First-principles data

Compound; Symmetry; System; Theory; Remark; Result; measured
AgCoPaO4; Imma, No. 74; -; r2SCAN+U; -; Curie Weiss temperature -17 K; -
La3(BO3)S3; P-1, No. 2; -; r2SCAN; -; "highest phonon frequency 1312 cm-1; highest longitudinal phonon frequency at gamma 1312 cm-1; mean phonon frequency 325 cm-1; Debye temperature of the mean phonon frequency 624 K; widest phonon gap 295 cm-1; zero point energy 60.5 meV/atom"; -
BaSi7N10; Pc, No. 7; sulfur substituting for nitrogen (S_{N}), Wyckoff position 2a at (0.22, 0.16, 0.34), chemical potentials most favourable to the defect; r2SCAN with HSE06 band edges; further charges may be stable; formation energy with Fermi level in mid gap 2.42 eV; -
BaPt6Sb4; I-42m, No. 121; -; r2SCAN; -; "mean Bader charge (Ba) 1.31 e; mean Bader charge (Pt) -0.63 e; mean Bader charge (Sb) 0.62 e"; -
Cs2CaCu3F12; R-3m, No. 166; -; r2SCAN; -; formation energy -2.52 eV/atom; -
CsNa2BN2; I4/mmm, No. 139; -; WC; -; formation energy -0.53 eV/atom; -
Ag3InCu2Sn2; Amm2; -; PBEsol; -; lowest optical phonon at the zone centre (negative if imaginary) 45.36 cm⁻¹; -
amorphous Si0.6B0.4 (1.956 g/cc); -; -; r2SCAN+rVV10; a learned potential made the glass; "Young's modulus 106.538 GPa; mean coordination 4.493; mean bond length 2.120 Å; formation energy 0.395 eV/atom; pressure -5.715 GPa"; -
ordered Hf0.5Zr0.5V2; Cm, No. 8; fixed ZrTaV4 cell; HSE06; -; density of states within about 0.4 eV of the Fermi level 0.883 states/eV per atom; -
Sr2TiO(PO4)2; Cc, No. 9; chlorine substituting for oxygen (Cl_{O}), Wyckoff site 4a, x = 0.0, y = 0.21, z = 0.0; r2SCAN with HSE06 band edges; further charges may be stable; "unpaired electrons (charge +1) 0.00; unpaired electrons (charge 0) 1"; -
Bi3ScO6; R-3, No. 148; interstitial bismuth (Bi_{i}); HSE06; further charges may be stable; "transition level above valence band (+3/+1) 1.70 eV; transition level below conduction band (+3/+1) 1.76 eV; transition level above valence band (+1/-1) 2.34 eV; transition level below conduction band (+1/-1) 1.12 eV"; -
ordered AlSb0.5P0.5; P-4m2, No. 115; -; r2SCAN; -; "powder d 25.4 pm/V; largest d with pump and harmonic polarised alike 34.7 pm/V; Miller ratio 0.051 pm/V"; -
low-temperature monoclinic barium bismuth oxide(001); P2_1/c, No. 14; terminated by 2 O over 2 Bi, from the bulk band edges; HSE06; -; surface electron affinity 3.99 eV; -
ordered Hf0.5Zr0.5Cr2; F222, No. 22; -; r2SCAN; -; "field gradient Vzz (Hf) 4.46 ×10²¹ V/m²; field gradient's asymmetry (Hf) 0.74; quadrupole coupling size (Hf) 364 MHz; highest NQR line (Hf) 73.4 MHz; field gradient Vzz (Zr) 2.83 ×10²¹ V/m²; field gradient's asymmetry (Zr) 0.34"; -
La2ScPd9; P4/mmm, No. 123; -; r2SCAN; -; states at the Fermi level 0.25 per eV per atom; -
Sr2Pt4CuSb3; P-4m2, No. 115; -; r2SCAN; -; "field gradient Vzz (Sr) -0.31 ×10²¹ V/m²; quadrupole coupling size (Sr) 2.28 MHz; highest NQR line (Sr) 0.379 MHz; field gradient Vzz (Cu) 1.68 ×10²¹ V/m²; field gradient's asymmetry (Cu) 0.00"; -
C11H13N5O6; P-1; -; r2SCAN+rVV10; -; "electron mass (at 5° from a) 3.8 m_e; electron mass (at 5° from the normal to the ac plane) 9.6 m_e; electron mass (at 3° from the normal to the ab plane) 48 m_e"; -
Fe2RuI8; C2/m, No. 12; -; r2SCAN+U+rVV10; -; distance to the next valence band of its spin 0.20 eV; -
bismuth selenide iodide (BiSeI); P2_1/m, No. 11; -; r2SCAN+rVV10; -; formation energy -0.62 eV/atom; BiSeI (Pnma): formation enthalpy -102.7 kJ/mol (powder, 298 K, EMF of concentration cells)
antifluorite Rh2P(110)/zinc-blende AgI(110); -; -; r2SCAN+rVV10 with HSE06 band edges; this method failed a lab check: a barrier's change between two metals on one substrate; "electron barrier 1.06 eV; hole barrier 1.21 eV"; -
SrGe2; P63/mmc; -; r2SCAN+rVV10; -; "shear modulus 36 GPa; Young's modulus 88 GPa"; -
La2AuO4; I4/mmm; -; r2SCAN; -; "electrons per atom (filled shells, La 5d) 1.2; band centre from the Fermi level (filled shells, La 5d) -3.50 eV; electrons per atom (filled shells, La 4f) 0.2; band centre from the Fermi level (filled shells, La 4f) -2.59 eV; electrons per atom (filled shells, Au 5d) 9.1; band centre from the Fermi level (filled shells, Au 5d) -4.40 eV"; -
La3CmO7; Cmcm; -; r2SCAN; -; mean electron effective mass 4.50 m_e; -
TiNBr/Bi2Te2S bilayer; -; -; r2SCAN+rVV10 with HSE06 band edges; "unreliable, as it has next to no gap; this method failed a lab check: barrier for holes"; hole barrier from the lower sheet into the upper 1.21 eV; -
BaVI4; P2/m; spins parallel; WC; -; net magnetic moment 0.50 μB/atom; -
CsAgRuBrCl5; P1, No. 1; -; PBEsol; -; mean distance from Br to its nearest neighbour 2.468 Å; -
MgMnTiO4; Imma, No. 74; -; r2SCAN; -; theoretical band gap 0.24 eV; -
SrCaPt6Al4; P6/mmm, No. 191; -; HISS; doubtful; density of states within about 0.4 eV of the Fermi level 0.196 states/eV per atom; -
MgCoF4; I4_1md, No. 109; temp. 300 K; r2SCAN+U; -; "frequency below which heat is carried in 100 nm grains (50%) 108 cm-1; frequency below which heat is carried in 100 nm grains (90%) 266 cm-1"; -
tetragonal dimolybdenum nitride; -; -; PET-OMat-S (machine-learned potential); -; formation energy -0.28 eV/atom; formation enthalpy -81.9 kJ/mol, or -0.283 eV per atom (at 298 K, by combustion calorimetry)
GaAl2B2N5(010); Imm2, No. 44; film 21.4 angstroms in thickness; r2SCAN; -; surface energy 3.00 J/m2; -
Sr2DySbO6; P21/c; -; r2SCAN; -; "mean Bader charge (Sr) 1.62 e; mean Bader charge (Dy) 2.17 e; mean Bader charge (Sb) 3.05 e; mean Bader charge (O) -1.41 e"; -